Calculated properties

With PBE0, we obtain for C2H6Se6 [P21/c] (-1.5% [010] uniaxial strain) a calculated smallest direct gap of 2.082 eV.
With r2SCAN, we obtain for Ta2Rh3Pd3 [Pmmm] a mean Bader basin volume (Ta) of 12.7 Å³, a mean Bader basin volume (Rh) of 15.7 Å³ and a mean Bader basin volume (Pd) of 15.4 Å³.
Calculations on Li15Si4 [I-43d] with HSE06 yield a calculated band gap of 0.00 eV.
With r2SCAN, we obtain for Eu2MgTcO6 [C2/m] a magnetisation of 1.47 T and a spin polarisation at Fermi level of 100 %.
Calculations on Ba4Ir2O9 [P-3m1] with r2SCAN yield a shear modulus of 50.8 GPa, a Young's modulus of 129 GPa, a Poisson ratio of 0.27, a density of 7.50 g/cm³, a hydrostatic bulk modulus of 89.0 GPa and a universal anisotropy index of 0.75.
Calculations on Y2MgHf [P4/mmm] with r2SCAN yield a calculated band gap with spin-orbit coupling of 0.00 eV.
With r2SCAN+rVV10, we obtain for a neutral Sr vacancy in Sr3Ni4Ge4 [I-43m] (33-atom cell, from the pure elements) a formation energy of 2.28 eV.
With r2SCAN, we obtain for CaAgZn [Imm2] a mean Bader charge (Ca) of 1.38 e, a mean Bader charge (Ag) of -0.94 e and a mean Bader charge (Zn) of -0.44 e.
With r2SCAN, we obtain for La3Cu2In [P4/mmm] a Curie Weiss temperature of 59 K.
With r2SCAN + SOC, we obtain for PbZrF6 [Cmme] a valence spin splitting of 0.00 meV, a valence spin splitting coefficient α of 0.00 eV Å, a conduction spin splitting of 0.00 meV and a conduction spin splitting coefficient α of 0.00 eV Å.
Calculations on S migration by the interstitial mechanism in Si [Fd-3m] (diamond-cubic, charge 0) with r2SCAN yield a migration barrier (in all three dimensions) of 1.48 eV.
With r2SCAN, we obtain for La3BiO4Cl4 [Amm2] a formation energy of -2.99 eV per atom.
Calculations on a randomly mixed alloy of W0.75Rh0.25O2 [P42/mnm] with r2SCAN+U yield a mean nearest neighbour distances (W–O) of 2.02 Å and a mean nearest neighbour distances (Rh–O) of 2.05 Å.
Calculations on Sc2HfCo [Cmcm] with r2SCAN yield a volume of 19.8 Å³ per atom.
With r2SCAN, we obtain for RbBi(SeO4)2 [P-3] a quadrupole coupling size (Bi) of 65.5 MHz, a highest NQR line (Bi) of 10.9 MHz, a field gradient Vzz (Se) of -6.74 ×10²¹ V/m² and a field gradient's asymmetry (Se) of 0.00.
With r2SCAN+rVV10, we obtain for RbFeNbTe3 [P21/m] a spin polarisation of current of 90 %.
Calculations on La2Ir2Zn3 [C2/m] with r2SCAN yield a permittivity at 633 nm (ε1) of 2.7 and a permittivity at 633 nm (ε2) of 18.
Calculations on Ca4Ge5Si2 [P2/m] with r2SCAN yield a permittivity at 633 nm (ε1) of 0.27 and a permittivity at 633 nm (ε2) of 19.
With r2SCAN + SOC, we obtain for ScIr3B4 [P63/m] (remark: The undoped crystal's own electrons and holes change the coefficient by 10 μV/K or more up to 10²¹ per cm³ at 300 K, up to 10²¹ at 600 K and up to 10²¹ at 900 K, and the second set's often at heavier doping and lower temperature too. Those values hang on the overlap, and on giving electrons and holes the same relaxation time. r2SCAN can close a real gap. HSE06 gives these bands no gap) a undoped conductivity over relaxation time (a, 300 K) of 36 ×10¹⁸ per Ω m s, a undoped conductivity over relaxation time (a, 600 K) of 39 ×10¹⁸ per Ω m s, a undoped conductivity over relaxation time (a, 900 K) of 41 ×10¹⁸ per Ω m s, a undoped conductivity over relaxation time (c, 300 K) of 74 ×10¹⁸ per Ω m s, a undoped conductivity over relaxation time (c, 600 K) of 77 ×10¹⁸ per Ω m s and a undoped conductivity over relaxation time (c, 900 K) of 84 ×10¹⁸ per Ω m s.
Calculations on RhAsSe [P213] with r2SCAN+rVV10 yield a bulk modulus of 149 GPa.
Calculations on Nb2RuAl3 [P63/mmc] with PET-OMat-S (machine-learned potential) yield a shear modulus (Hill average) of 91.21 GPa, a Young's modulus (Hill average) of 228.7 GPa, an elastic constant C11 of 268.6 GPa, an elastic constant C12 of 83.49 GPa, an elastic constant C13 of 108.9 GPa and an elastic constant C33 of 252.5 GPa.
Calculations on thortveitite-type Mn2P2O7 [C2/m] with r2SCAN+U yield a calculated band gap of 4.29 eV.
Calculations on TlYS2 [P63/mmc] with r2SCAN yield a density of 5.66 g/cm³, an energy above competing phases of -34 meV/atom and a cohesive energy of 4.75 eV/atom.
With GLLB-SC, we obtain for SrO2 [C2/c] (-2.25% biaxial strain in the (001) plane) a calculated smallest direct gap of 5.880 eV.
Calculations on X2-Er2SiO5 [C2/c] (at T = 300 K) with r2SCAN yield a lattice thermal conductivity (a) of 3.6 W/(m K), a lattice thermal conductivity (b) of 3.9 W/(m K) and a lattice thermal conductivity (c) of 3.7 W/(m K). As measured, Er2SiO5 (C2/c) has a thermal conductivity of 1.3 W/(m K) (polycrystal, 295 K, hot disk) and a thermal conductivity of 2.7 W/(m K) (polycrystal, 295 K, approximate measured value quoted from Tian 2016).
With OFR2, we obtain for Ti4PdCu [P4/mmm] a net magnetic moment of 0.00 μB per atom.
Calculations on Y2FeGa6 [Fm-3m] with PBEsol yield an elastic constant C44 of 19.52 GPa, a largest spin moment on one atom of 1.544 μB, a Poisson's ratio (Hill average) of 0.330, a longitudinal speed of sound in a polycrystal of 4.569 km/s, a transverse speed of sound in a polycrystal of 2.299 km/s and an elastic Debye temperature of 295.9 K.
Calculations on a vacant sodium site in NaPr(SeO4)2 [P-1] with r2SCAN with HSE06 band edges (remark: further charges may be stable; 4f levels left out) yield a transition level above valence band (0/-1) of 1.48 eV and a transition level below conduction band (0/-1) of 4.30 eV.
Calculations on AgSnCl3 [P1] with PBEsol yield a lowest optical phonon at the zone centre (negative if imaginary) of 28.98 cm⁻¹, a mean electronic relative permittivity of 3.932 and a long-wavelength refractive index (mean over directions) of 1.983.
With r2SCAN, we obtain for SrPd4In6 [I-42m] a quadrupole coupling size (Pd) of 65.5 MHz and a highest NQR line (Pd) of 17.5 MHz.
With r2SCAN+rVV10, we obtain for NaScTe2 [P63/mmc] a density of 4.64 g/cm³ and a cohesive energy of 3.97 eV/atom.
With OFR2, we obtain for WTaNbRu3 [P4mm] (remark: doubtful: it includes the strain energy of another functional's geometry) a formation energy of -0.09 eV per atom.